Calculated properties

[r2SCAN+rVV10] Pd1 Te5 in P2/m, (011) face: surface energy = 0.4 J/m2
[DFT-PBEsol] In2 O6 Sr3 in I4/mmm: volume = 16 Å³/atom
[r2SCAN with HSE06 band edges] RbNaZn2P2 in P-3m1, interstitial P, in the growth that favours it most (remark: further charges may be stable): formation energy with Fermi level in mid gap = 1.38 eV
[DFT-HSE06] TcSbO2F8 in P21/c, (10-1) surface, ending in 2 F over F, from the bulk band edges: surface electron affinity = 6.5 eV
[PET-MAD, on structures that it relaxed and DFT didn't] Al3 Pd1 in P2_1/m, (10-1) face (remark: on (10−1), next to Al): barrier to splitting gaseous H2 by a learned potential, which relaxed the structures = 0.45 eV, transition-state energy for splitting H2 by a learned potential, which relaxed the structures = 0.45 eV, energy of H2's fragments side by side by a learned potential, which relaxed the structures = -0.17 eV
[DFT-r2SCAN] chromium monoarsenide (CrAs) in P4/nmm: volume = 17 Å³/atom [experiment: CrAs (Pnma): volume = 15.57 Å³/atom (diffraction)]
[DFT-r2SCAN] A-type lanthanum sesquioxide, oxygen-aluminum pair (O_i–Al_La): transition level above valence band (+1/0) = 0.41 eV, transition level above valence band (0/-2) = 1.22 eV
[HSE06 with spin–orbit coupling] 1T-titanium(IV) selenide in P-3m1: undoped conductivity over relaxation time (a, 300 K) = 34 ×10¹⁸ per Ω m s, undoped conductivity over relaxation time (a, 600 K) = 41 ×10¹⁸ per Ω m s, undoped conductivity over relaxation time (a, 900 K) = 49 ×10¹⁸ per Ω m s, undoped conductivity over relaxation time (c, 300 K) = 2.9 ×10¹⁸ per Ω m s, undoped conductivity over relaxation time (c, 600 K) = 3.3 ×10¹⁸ per Ω m s, undoped conductivity over relaxation time (c, 900 K) = 4.3 ×10¹⁸ per Ω m s
[r2SCAN+rVV10] Ta2Se3 in C2/m: elastic constant (C44) = 67.9 GPa, elastic constant (C55) = 6.7 GPa, elastic constant (C66) = 12.3 GPa
[DFT-HSE06] bismuth disulfide (BiS2) in C2/m, chlorine replacing sulfur (ClS), atomic position 4i: 0.16, 0, 0.84: transition level above valence band (+1/-1) = 1.29 eV, transition level below conduction band (+1/-1) = 0.40 eV
[r2SCAN shifted to the HSE06 gap] ReP4 in Pbca: refractive index at 589 nm (along a) = 4.32, refractive index at 589 nm (along b) = 4.86, refractive index at 589 nm (along c) = 4.61
[r2SCAN+rVV10] Ga4 Mn1 Se8 Zn1 in P-4: mean spins with what they induce (Mn) = 5 μB
[DFT-r2SCAN] Co1 Er1 Si1 in Pnma, (001) face, Er termination above Si: tensile surface stress averaged over directions = 2.4 N/m
[r2SCAN+SOC] TiNb2Mo in Fm-3m, (110) surface, 4.5 Å film: density of states within about 0.2 eV of the Fermi level = 1.334 states/eV per atom
[TM] Cr1 Pt5 in P4/mmm: formation energy = -0.1 eV/atom
[DFT-r2SCAN] Fe7 Ga3 in C2/m: volume = 12 Å³/atom